DFT results

formula & symmetry & case & theory & remark & ω$_{max}$(Γ) [cm^-1] & measured \\
\hline
ordered Cs$_{0.5}$K$_{0.5}$HCl$_2$ & I422 & - & hybrid DFT (HSE06) & without LO-TO splitting & 846 & - \\
Li$_2$CdSnBr$_6$ & R3 & (10$\bar{1}$0) plane strained biaxially by -1.5% & MACE-MPA-0 (machine-learned potential) & without LO-TO splitting & 231 & - \\
ordered Zr$_{0.75}$Ti$_{0.25}$O$_2$ & I$\bar{4}$2m & - & r2SCANh & without LO-TO splitting & 761 & - \\
Ba$_2$NbS$_2$Se$_2$ & I4/mmm & - & DFT-PBEsol & without LO-TO splitting & 383 & - \\
SrS3 & Aea2 & on the lattice of BaS3 & PBEsol+D3(BJ) & without LO-TO splitting & 456 & - \\
Ba$_2$ScVO$_6$ & Fm$\bar{3}$m & - & DFT (r2SCAN) & without LO-TO splitting & 755 & - \\
K$_2$SrCeSe$_4$ & P2/m & - & r2SCAN+rVV10 & without LO-TO splitting & 188 & - \\
Ta$_2$Pd$_4$Ag$_3$ & C2/m & - & PET-OMat-S (machine-learned potential) & without LO-TO splitting & 198 & - \\
Rh6CoPt & Cmmm & - & MACE-MPA-0 (machine-learned potential) & without LO-TO splitting & 229 & - \\
AgPtPS$_2$ & Cmc2$_1$ & - & DFT (r2SCAN) & without LO-TO splitting & 509 & - \\
Ca$_6$VN$_5$ & P6$_3$/mcm & - & DFT (r2SCAN) & without LO-TO splitting & 785 & - \\
RhPdZnAl & P4mm & - & DFT (LDA) & without LO-TO splitting & 339 & - \\
PbBi2SnO6 & R3 & - & DFT (r2SCAN) & without LO-TO splitting & 573 & - \\
C10H8Br2Fe & P21 & at 1 GPa & HSE06+D3(BJ) & without LO-TO splitting & 3294 & C10H8Br2Fe (P21) at ambient pressure: highest zone-centre phonon = 3110 cm⁻¹ (powder, 295 K, FTIR in KBr pellet) \\
rock-salt indium(II) telluride & - & - & r2SCAN+rVV10 & without LO-TO splitting & 87 & - \\
SrSnS$_2$ & R$\bar{3}$m & keeping the SrPbS$_2$ lattice & hybrid DFT (HSE06) & without LO-TO splitting & 237 & - \\
Zr$_3$TaNb$_8$ & R3m & - & SevenNet-0 (machine-learned potential) & without LO-TO splitting & 213 & - \\
ZnMnAlS$_4$ & Imma & - & DFT (r2SCAN) & without LO-TO splitting & 408 & - \\
Al$_2$TaC$_3$ & P$\bar{3}$m1 & - & DFT-PBEsol & without LO-TO splitting & 667 & - \\
Mo2Ru4RhAl & R-3m & - & DFT-PBEsol & without LO-TO splitting & 446 & - \\
dimercury difluoride (HgF) & I4/mmm & at a pressure of 4 GPa & r2SCAN+D3(BJ) & without LO-TO splitting & 336 & - \\
NbRu2Ni & P4/mmm & - & DFT-PBEsol & without LO-TO splitting & 234 & - \\
SiTe2 & I-42d & - & r2SCAN+rVV10 & without LO-TO splitting & 380 & - \\
elemental selenium (Se) & P3$_1$21 & - & DFT (r2SCAN) & doubtful: it relaxed to a cell whose proportions differ from the given one's by over 8%; without LO-TO splitting & 246 & highest zone-centre phonon = 236 cm⁻¹ (chain-structured selenium, powder, Raman spectroscopy) \\
Ga$_2$AlB$_2$Sb$_5$ & Cm & - & DFT (r2SCAN) & without LO-TO splitting & 532 & - \\
InAlP2 & I-42d & +1.5% biaxial strain in the (001) plane & DFT (LDA) & without LO-TO splitting & 436 & - \\
CdInSbTe & R3m & - & r2SCAN+rVV10 & without LO-TO splitting & 182 & - \\
HfV2SiC4 & P3m1 & - & PET-OMAD-S (machine-learned potential) & without LO-TO splitting & 774 & - \\
ordered Ta$_{0.5}$Nb$_{0.5}$OBr$_2$I & Cm & ε_[001] = +0.8%, uniaxial & SevenNet-0+D3(BJ) (machine-learned potential) & without LO-TO splitting & 337 & - \\
Sr$_6$CTeCl$_6$ & P4/mmm & - & PET-OMat-S (machine-learned potential) & without LO-TO splitting & 484 & - \\
Zn$_2$Sn$_3$O$_8$ & C2/m & - & DFT (r2SCAN) & without LO-TO splitting & 677 & - \\
Ga4P3As & R-3m & on the lattice of In4P3As & hybrid DFT (HSE06) & without LO-TO splitting & 182 & - \\